Simulation summary

With r2SCAN, we obtain for the O 1s core level of Ba4Zr3TiO12 (P4/mmm) (reference: IrO2, in space group 136) a binding energy from the valence band top of 527.58 eV, a binding energy shift of -2.42 eV, an initial state part of the shift of -3.74 eV and a screening part of the shift of 1.32 eV.
With r2SCAN, we obtain for La2SnO5 (Pbam) a mean Bader basin volume (La) of 17.0 Å³, a mean Bader basin volume (Sn) of 10.7 Å³ and a mean Bader basin volume (O) of 12.9 Å³.
With r2SCAN+U, we obtain for monoclinic BaFeF5 (P21/c) a volume of 15 Å³/atom. In the lab, BaFeF5 (P21/c) shows a volume of 15.30 Å³/atom (diffraction).
With r2SCAN+rVV10, we obtain for rhombohedral IrSe2F (R3m) a volume of 20 Å³/atom.
Calculations on tetragonal Zr4Fe3RuGe4(001) surface (P-42m) with r2SCAN yield a work function of 3.0 eV.
With r2SCAN, we obtain for Sr2RhPt3Ga4 (P-4m2) a reflectance (450 nm) of 53 %, a reflectance (550 nm) of 62 %, a reflectance (633 nm) of 62 % and a reflectance (650 nm) of 62 %.
With r2SCAN, we obtain for Au3Ge (Pmmn) (remark: doubtful: it relaxed to a cell whose proportions differ from the given one's by over 8%) a density of states within about 0.2 eV of the Fermi level of 0.230 states/eV per atom.
With r2SCAN, we obtain for tetragonal La2Zn4In3Al (P-4m2) a mean Bader basin volume (La) of 24.5 Å³, a mean Bader basin volume (Zn) of 19.8 Å³, a mean Bader basin volume (In) of 25.0 Å³ and a mean Bader basin volume (Al) of 18.1 Å³.
Calculations on dibasic lead sulfate (Pb3O2(SO4)) (P21/m) with r2SCAN+rVV10 yield a mean electron mass of 1.30 m_e.
With r2SCAN, we obtain for CaZn3Sn4O12 (Im-3) a mean Bader charge (Ca) of 1.63 e, a mean Bader charge (Zn) of 1.35 e, a mean Bader charge (Sn) of 2.60 e and a mean Bader charge (O) of -1.34 e.
Calculations on monoclinic Tl2Pb3ZrSe6 (C2/m) with r2SCAN+rVV10 yield a mean Bader basin volume (Tl) of 28.5 Å³, a mean Bader basin volume (Pb) of 26.8 Å³, a mean Bader basin volume (Zr) of 14.4 Å³ and a mean Bader basin volume (Se) of 31.8 Å³.
With PET-OMat-S (machine-learned potential), we obtain for tetragonal CoCu8 (I4/mmm) a lowest optical phonon at the zone centre (negative if imaginary) of 145.9 cm⁻¹.
Calculations on rhombohedral Ba2PdGa (R3m) with r2SCAN+rVV10 yield a density of 4.92 g/cm³.
With r2SCAN, we obtain for BaMgAgZn2 (Imm2) a wavelength (dip in reflectance) of 520 nm and a reflectance (dip in reflectance) of 54 %.
Calculations on orthorhombic Cs2AgZn(SCN)5 (Pmn21) with r2SCAN yield a field gradient Vzz (Zn) of 1.29 ×10²¹ V/m², a field gradient's asymmetry (Zn) of 0.63, a quadrupole coupling size (Zn) of 3.82 MHz and a highest NQR line (Zn) of 1.07 MHz.
With r2SCAN, we obtain for orthorhombic CrFeAlB2 (Amm2) a mean Bader charge (Cr) of 0.37 e, a mean Bader charge (Fe) of -0.10 e, a mean Bader charge (Al) of 1.75 e and a mean Bader charge (B) of -1.01 e.